We ran DFT (r2SCAN) on Zn3InAlSe6 [R3] ((0001) in-plane biaxial strain of +3%, no out-of-plane cell relaxation) and found that its theoretical band-gap energy is 1.6 eV.
We ran hybrid DFT (HSE06) on Ba2RhO4 [I41/acd] and found that its theoretical band-gap energy is 0.0 eV.
We ran hybrid DFT (HSE06) on Sr4BiAsO [I4mm] and found that its theoretical band-gap energy is 1.7 eV.
When SrSiN2 [Cmce] is calculated with r²SCAN0, the theoretical band-gap energy is 4.9 eV. As measured, SrSiN2 (P21/c) has an optical gap of 4.2 eV (roughly, at an unstated temperature).
We ran DFT (r2SCAN) on Y3Cu3Zn8 [Immm] and found that its theoretical band-gap energy is 0.0 eV.
When Ni5PtCu4Ga2 [C2/m] is calculated with hybrid DFT (HSE06) (remark: doubtful: it relaxed to a cell whose proportions differ from the given one's by over 8%), the theoretical band-gap energy is 0.0 eV.
When Zr5GeSb3 [P63/mcm] is calculated with DFT-PBEsol, the theoretical band-gap energy is 0.0 eV.
We ran DFT (r2SCAN) on KBaCu [P-3m1] and found that its theoretical band-gap energy is 0.0 eV.
When the (11-20) Au2AgInSb surface [P3m1] (d_slab = 6.4 Å) is calculated with DFT-PBEsol, the theoretical band-gap energy is 0.0 eV.
We ran hybrid DFT (HSE06) on TiTa2Te4 [C2/m] and found that its theoretical band-gap energy is 0.0 eV.
We ran hybrid DFT (HSE06) on SnSb2O6(OH)2 [C2/m] and found that its theoretical band-gap energy is 2.5 eV.
We ran hybrid DFT (HSE06) on LaRhN [P42/mmc] and found that its theoretical band-gap energy is 0.0 eV.
We ran HISS on ScFe4As2 [P42/mnm] and found that its theoretical band-gap energy is 0.0 eV.
When GaBN2 [P3m1] (under biaxial strain of +1% in the (0001) plane) is calculated with SCAN, the theoretical band-gap energy is 3.6 eV.
We ran HSE06+D3(BJ) on C6H4Br2O2S [Pc] (under biaxial strain of +1% in the (001) plane) and found that its theoretical band-gap energy is 4.1 eV.
We ran DFT-PBEsol on Ti3Pd2InO [Fd-3m] and found that its theoretical band-gap energy is 0.0 eV.